DFT results

Calculations on Pu2Cl5 (No. 15) with r2SCAN+rVV10 yield a site moments (Pu) of 5.12 μB.

With r²SCAN, we obtain for LaFe3Ge2 (No. 194) a site moments (La) of -0.11 μB and a site moments (Ge) of -0.06 μB.

With r²SCAN, we obtain for ZrCu (Pm-3m) a site moments (Zr) of 0.41 μB and a site moments (Cu) of 0.10 μB.

With r2SCAN+U, we obtain for CaCu3Ga2Sb2O12 (Pn-3) a site moments (Cu) of 0.70 μB and a site moments (O) of 0.07 μB.

Calculations on Sr6PuO8 (No. 225) with r2SCAN+U yield a site moments (Pu) of 3.58 μB.

With r2SCAN+U, we obtain for Ag5Ni2F12 (No. 12) a site moments (Ni) of 1.72 μB.

Calculations on Rb6VCl8 (Fm-3m) with r2SCAN+U+rVV10 yield a site moments (V) of 2.56 μB.

With r²SCAN, we obtain for Rb2NaPuOF5 (I4mm) a site moments (Pu) of 3.27 μB and a site moments (O) of -0.10 μB.

With r²SCAN, we obtain for ZrCrCo4 (No. 216) a site moments (Zr) of -0.26 μB, a site moments (Cr) of 3.30 μB and a site moments (Co) of 1.83 μB.

Calculations on Cs3U3SnS8 (No. 166) with r2SCAN+rVV10 yield a site moments (U) of 2.15 μB.

With r²SCAN, we obtain for Ta2FeCo9 (No. 123) a site moments (Ta) of -0.27 μB and a site moments (Fe) of 3.01 μB.

With r²SCAN, we obtain for YCo4Al (No. 216) a site moments (Y) of -0.22 μB and a site moments (Co) of 1.77 μB. In the lab, YCo4Al (alloy, P6/mmm) shows an ordered moment of 1 μB (for Co, 2 K, powder neutron diffraction).

Calculations on ZrCo12B6 (No. 166) with r²SCAN yield a site moments (Zr) of -0.21 μB and a site moments (B) of -0.06 μB.

With r²SCAN, we obtain for Ni3VSeS3 (No. 160) a site moments (Ni) of 0.76 μB, a site moments (Se) of 0.10 μB and a site moments (S) of 0.09 μB.

With r2SCAN+U+rVV10, we obtain for KNiScCl6 (No. 149) a site moments (Ni) of 1.69 μB and a site moments (Cl) of 0.04 μB.

Calculations on CoNi3Pt4 (No. 139) with r²SCAN yield a site moments (Co) of 2.24 μB and a site moments (Pt) of 0.40 μB.

With r2SCAN+U+rVV10, we obtain for KMnCrCl5 (No. 15) a site moments (Mn) of 4.31 μB and a site moments (Cr) of -3.43 μB.

Calculations on YCr3Fe9 (No. 44) with r²SCAN yield a site moments (Y) of -0.34 μB.

With r2SCAN+U, we obtain for In2UCl6 (No. 14) a site moments (U) of 1.89 μB.

Calculations on CrSnSeF2 (P4/mmm) with r²SCAN yield a site moments (Cr) of 3.05 μB, a site moments (Sn) of 0.08 μB and a site moments (F) of 0.03 μB.

With r2SCAN+U, we obtain for Ca2FeTa2O8 (C2/c) a site moments (Fe) of 3.42 μB.

With r2SCAN+U+rVV10, we obtain for RbCaMn2Br8 (No. 147) a site moments (Mn) of 4.28 μB.

With r2SCAN+U+rVV10, we obtain for Na3In3CrBr8 (No. 12) a site moments (Cr) of 3.61 μB.

With r²SCAN, we obtain for Sr2MgTcO6 (No. 225) a site moments (Tc) of 0.58 μB.